Simulation summary

Q: What does hybrid DFT (HSE06) give for Hf<sub>4</sub>P (Pm-3m, cubic)?
A: The lowest optical phonon at the zone centre (negative if imaginary) is -70.35 cm⁻¹.

Task: estimate the GAM result for NaGeCl<sub>3</sub> (R3c, rhombohedral) (+0.75% isotropic strain within the (0001) plane).
Answer: lowest optical phonon at the zone centre (negative if imaginary) 42.01 cm⁻¹, mean electronic relative permittivity 2.811, long-wavelength refractive index (mean over directions) 1.677 and birefringence (extraordinary less ordinary index) -0.026

Q: What does DFT (r2SCAN) give for MoNi<sub>3</sub> (P6<sub>3</sub>/mmc, hexagonal)?
A: The lowest optical phonon at the zone centre (negative if imaginary) is 128.4 cm⁻¹.

Task: estimate the DFT (PBEsol) result for ZnS (P3m1).
Answer: lowest optical phonon at the zone centre (negative if imaginary) 33.09 cm⁻¹, mean electronic relative permittivity 6.060, long-wavelength refractive index (mean over directions) 2.462 and birefringence (extraordinary less ordinary index) 0.013
Experiment gives ZnS (F-43m) an electronic permittivity of 5.13. Experiment gives ZnS (sphalerite, F-43m) a refractive index of 2.37 (at 589 nm, mineral). Experiment gives ZnS (wurtzite, P63mc) a size of the birefringence of 0.02.

Task: estimate the PET-OMat-S (machine-learned potential) result for Li<sub>3</sub>Y<sub>6</sub>Al<sub>2</sub>In (Immm, orthorhombic).
Answer: lowest optical phonon at the zone centre (negative if imaginary) 60.68 cm⁻¹

Q: What does PET-OMat-S (machine-learned potential) give for ordered MoS<sub>1.75</sub>Te<sub>0.25</sub> (R3m, rhombohedral)?
A: The lowest optical phonon at the zone centre (negative if imaginary) is 88.20 cm⁻¹.

Q: What does rVV10 give for Sc2SeTe2 (R-3m)?
A: The lowest optical phonon at the zone centre (negative if imaginary) is 51.27 cm⁻¹.

Task: estimate the DFT (PBEsol) result for Be<sub>4</sub>CdTe<sub>5</sub> (I-4m2, tetragonal) (uniaxial [001] strain of +1.6%, laterally clamped).
Answer: lowest optical phonon at the zone centre (negative if imaginary) 40.32 cm⁻¹